DFT (PBEsol) gives a neutral vacancy on the magnesium sublattice (next to 12 Mg) in Mg3Hf2 in R-3m (cell size N_atoms = 35) an electronic density of states near the Fermi level (within about 0.4 eV) of 0.641 states/eV per atom.
DFT (r2SCAN) gives Sc6Au5Ga in Cmmm a PDOS(EF) of scandium 3d orbitals per eV per atom of Sc of 0.74, a PDOS(EF) of gold 5d orbitals per eV per atom of Au of 0.088, a PDOS(EF) of gallium 4s orbitals per eV per atom of Ga of 0.026 and a PDOS(EF) of gallium 4p orbitals per eV per atom of Ga of 0.33.
DFT (r2SCAN) gives Ca4CrN4 in P-1 a TN of 47 K, a T_ord (mean field) of 81 K, an asymptotic Curie temperature of -45 K, an energy width of the spin-wave spectrum of 27 meV, a spin-wave velocity vsw (maximum) of 8.8 km/s and a minimum spin-wave velocity of 6.1 km/s.
r2SCAN+U predicts that CoF3 in Cmmm has a modulus of elasticity in shear of 51 GPa and an elastic modulus of 133 GPa.
DFT (r2SCAN) predicts that La2Au3ZnSi4 in P-4m2 has a L* of 77, an a* of -1, a yellowness (b*) of -1 and a chroma C* of 1.
DFT (r2SCAN) gives the triclinic Sr2V2O7 (100) surface (terminated by 2 O over O) a surface energy σ of 0.5 J m-2.
DFT (r2SCAN) gives Sr2MgIr3Sn4 in P-4m2 a modulus of elasticity in shear of 23.7 GPa, an elastic modulus of 65.7 GPa, a Poisson's ratio σ of 0.38, a ρ_calc of 8.98 g/cm³ and a bulk modulus of 92.7 GPa.
DFT (r2SCAN) predicts that Ti2ON2 in P1 has an energy above the hull (EAH) of 66 meV atom⁻¹, a crystal binding energy relative to isolated atoms of 6.48 eV per atom and a ρ_calc of 4.43 g/cm³.
When Pd2In3 (P-3m1) is measured, the formation enthalpy is -276.1 kJ/mol (powder, 320 K, tin solution calorimetry). BEEF-vdW, with its ensemble's spread predicts that Pd2In3 in P-3m1 has a formation energy of -0.4 eV per atom.
DFT (r2SCAN) predicts that Cu2Au3In in Cmmm has an average interband contribution to Im(ε) in the 800–2500 nm range of 16.
r2SCAN+rVV10 predicts that MgSnP in C2/m has a PDOS(EF) of tin 5s orbitals per eV per atom of Sn of 0.00, a PDOS(EF) of tin 5p orbitals per eV per atom of Sn of 0.004 and a PDOS(EF) of phosphorus 3p orbitals per eV per atom of P of 0.002.
r2SCAN with HSE06 band edges gives P on S's site in Th2S5 in Pbcn (site 8d at 0.1 0.4 0.15) a 0–0 transition energy for electron capture starting from charge state 0 of 2.21 eV, a Franck-Condon shift dFC for capture of an electron by a center of charge 0 of 0.46 eV, an average phonon energy ⟨ħω⟩ for electron trapping at a defect of charge 0 of 22 meV, a lower bound on the Huang–Rhys factor S for electron capture in charge state 0 of 21.2, a classical barrier for nonradiative electron capture in the 0 charge state of 1.65 eV and a PL peak position for radiative electron capture by the 0 charge state of 1.75 eV.
DFT (r2SCAN) gives the Tb3Ni4Si4 (101) surface in Immm (non-spin-polarized) a work function Φ of 2.9 eV.
DFT (r2SCAN) gives Zn8Se7S in F-43m a Fröhlich polaron binding energy Ep (hole) of 28 meV and a Fröhlich binding energy for electrons of 13 meV.
DFT (PBEsol) gives Li4NiZn3 in P4/mmm a lowest zone-center optical phonon frequency (negative if imaginary) of 64.79 cm-1.
DFT (r2SCAN) predicts that Nb3Mn4Al in P4/mmm has an average volume per atom of 15 Å³/atom.
r2SCAN+SOC predicts that holes in Bi2In4S9 in P21/m has a (PF/τ)_max (300 K) of 5.6 ×10¹⁰ W/(m K² s) and a (PF/τ)_max (600 K) of 8.5 ×10¹⁰ W/(m K² s).
r2SCAN+U gives Na4NpO5 in I4/m a principal EFG component Vzz at the Na site of 1.37 ×10²¹ V/m², an EFG asymmetry parameter η at the Na site of 0.18, a Na quadrupolar coupling constant CQ (absolute value) of 3.44 MHz and a position of the highest-frequency peak in the sodium NQR spectrum of 1.73 MHz.
DFT (r2SCAN) gives HfTaSi in I4/mmm a L* of 77, an a* of -1, a yellowness (b*) of 3 and a chroma C* of 3.
DFT (PBEsol) gives Ti2NbCu in Fm-3m (in the unit cell of Ti2NbPd) an electrical resistivity at 300 K of 41 μΩ·cm.
r2SCAN+rVV10 gives BaAg2PuCl8 in P-1 an effective density of states for holes at T = 300 K of 2.3e+20 per cm³, a VB1–VB2 splitting in the spin channel of the VBM of 0.11 eV and an absolute energy difference between the majority- and minority-spin VBMs of 0.03 eV.
MACE-MPA-0 (machine-learned potential) predicts that W2Ni6MgZn3 in I4mm has a bulk elastic modulus of 152 GPa.
DFT (r2SCAN) gives Ca2Rh4SnGe3 in P-4m2 a PDOS(EF) of calcium 3d orbitals per eV per atom of Ca of 0.35, a PDOS(EF) of rhodium 4d orbitals per eV per atom of Rh of 0.44, a PDOS(EF) of tin 5s orbitals per eV per atom of Sn of 0.044, a PDOS(EF) of tin 5p orbitals per eV per atom of Sn of 0.47, a PDOS(EF) of germanium 4s orbitals per eV per atom of Ge of 0.041 and a PDOS(EF) of germanium 4p orbitals per eV per atom of Ge of 0.39.
DFT (r2SCAN) gives MnIrS3 in R-3 a mean Bader basin volume V_Bader of Mn of 10.8 Å³, a mean Bader basin volume V_Bader of Ir of 15.5 Å³ and a mean Bader basin volume V_Bader of S of 20.3 Å³.